| Crystal | Space group | Case | Theory | Result | lab value |
|---|---|---|---|---|---|
| CaFe2Co3 | No. 191 | - | GGA-PBE | crystal density 6.34 g/cm^3; E_compound − E_competing phases 96 meV per atom; atomization energy per atom 4.41 eV atom⁻¹; total DOS at the Fermi energy 0.81 per eV per atom | - |
| (Be, S)-codoped GaP (10^18.95 and 10^17.3 cm⁻³, respectively) grown at 1000 °C and an anion share of 0 | - | - | VASP (PBEsol) | log10 of the hole concentration in cm⁻³ 18.94; acceptor ionization energy EA 0.0392 eV; log10 of the compensating charge density in cm⁻³ 17.26; chemical-potential supersaturation -0.382 eV | - |
| Sr3Ga3Si2GeH3 | No. 146 | - | GGA-PBEsol | electron effective mass m* 0.28 m_e | - |
| SiO2: α-quartz with 1 F, 2 Ge and 2 O added, and 2 Si removed, in charge state −1, structure 1c4a4f | - | - | Our DFT code (PBEsol) | energy relative to the initial configuration -2.59 eV | - |
| BiInO3 | No. 33 | - | r²SCAN | volume 14.2 A^3/atom | volume 13.99 Å³/atom (diffraction) |
| 2H-SnS2 | P-3m1 | -0.5% biaxial strain in the (0001) plane | PBE+D3(BJ) | elastic stiffness coefficient c13 13.84 GPa; elastic stiffness coefficient c33 30.56 GPa; elastic stiffness coefficient c44 10.81 GPa; strain-induced change in total energy 0.592 meV per atom; VRH Poisson's ratio 0.238 | unstrained SnS2 (2H (also labelled 1T), trigonal berndtite, P-3m1): C33 39 GPa (single crystal, 295 K, rho*v_L^2 from time-domain Brillouin scattering velocity) |
| CsVN2 | No. 64 | - | r2SCAN+rVV10 | E_f -0.99 eV atom⁻¹ | - |
| Ge3HfO8 | No. 10 | - | r2SCAN+rVV10 | calculated lowest direct band-gap energy E_dir 2.186 eV | - |